r2SCAN meta-GGA predicts that GdHg3 in P63/mmc has a shear modulus of 17 GPa and a Young's modulus (Y) of 47 GPa.
r2SCAN+rVV10 gives InTlRbCl₃ in #12 a calculated smallest direct gap including spin–orbit coupling (SOC) of 1.83 eV.
r2SCAN meta-GGA predicts that Au₅PdMg₂ in #55 has an absorption cross section per unit volume of a small sphere in water from 400 to 700 nm of 22 μm²/μm³ and an absorption cross section per unit volume of a small sphere in water from 700 to 1350 nm of 3.3 μm²/μm³.
r2SCAN meta-GGA predicts that AlTa₄Si in #97 has a bulk modulus B_0 of 209 GPa.
RPA+ on HSE06's orbitals predicts that Zr migration by the interstitial mechanism in SiC (4H, charge +4) (remark: this method missed its lab check) has a barrier height for (0 0 1) in-plane migration of 1.99 eV.
r2SCAN + SOC gives La₃TlK₄S₈ in #166 a SOC-induced valence-band spin splitting of 0.00 meV, a spin-splitting parameter α of the valence band of 0.00 eV Å, a conduction band spin-splitting energy of 0.00 meV and a spin-splitting coefficient α for conduction electrons of 0.00 eV Å.
r2SCAN meta-GGA gives ZnCaSrAsP in #36 a shear modulus of 35.1 GPa, a Young's modulus (Y) of 86.2 GPa, a Poisson's ratio σ of 0.23, a mass per unit volume of 4.13 g/cc, an inverse volume compressibility of 50.6 GPa and an A_U of 0.44.
r2SCAN+U predicts that VInMgO₄ in #76 has a shortest Mg–O bond length of 2.00 Å, a shortest V–O bond length of 2.01 Å and a shortest In–O bond length of 2.16 Å.
r2SCAN and r2SCAN+rVV10 gives γ-selenium dioxide in #26 (remark: signs depend on the cell's orientation) an ionic contribution to the Pockels coefficient r51 of 8.15 pm/V, an ionic contribution to the Pockels coefficient r33 of 6.20 pm/V, an ionic contribution to the Pockels coefficient r13 of 2.09 pm/V, an ionic contribution to the Pockels coefficient r42 of 1.94 pm/V and an ionic contribution to the Pockels coefficient r23 of -0.77 pm/V.
r2SCAN with HSE06 band edges gives a Sn substitutional on Bi in BiSb₃O₉ in #11 (chemical potentials set by the host's decomposition products) a formation energy with the Fermi level at midgap of 1.68 eV.
HSE06 hybrid DFT gives Sc₃Te₃Se in #214 a calculated E_gap of 0.00 eV.
r2SCAN meta-GGA predicts that La3Au2Zn in P4/mmm has a cell volume per atom of 26.7 A^3/atom.
Boltzmann equation in r2SCAN gives CdCu₂SiSe₂S₂ in #5 a Wigner coherence term as a fraction of the total lattice thermal conductivity at 300 K (r2SCAN, Boltzmann transport) of 2.98 %, a ratio of the largest to the smallest principal lattice thermal conductivity at 300 K calculated with r2SCAN of 1.21, a lowest directional κ_L at 300 K (r2SCAN) of 2.92 W/(m·K), a mode-averaged phonon linewidth normalized by frequency at 300 K with the r2SCAN meta-GGA of 3.4 % and an average κ_L at 300 K (BTE, r2SCAN) of 3.28 W/(m·K).
r2SCAN meta-GGA gives Al₄CuPt₃Ca₂ in #115 (remark: metallic, and in good metals electrons carry most of the heat) a Pugh's ratio B/G of 4.68, a longitudinal speed of sound of 4.25 km s⁻¹, a transverse sound velocity of 1.73 km s⁻¹, a v_m of 1.96 km s⁻¹, a θ_D of 221 K and a minimum lattice thermal conductivity κ_min of 0.61 W/(m·K).
HSE06 hybrid DFT gives L21 AlNbNi₂ a cell length a of 5.938 Å. Experiment gives it a = 5.969 Å (experimental value quoted from Waki et al.).
r2SCAN meta-GGA predicts that Al₂AuMn in #123 has a magnetic polarization J of 0.61 T and a degree of spin polarisation at the Fermi energy of -24 %.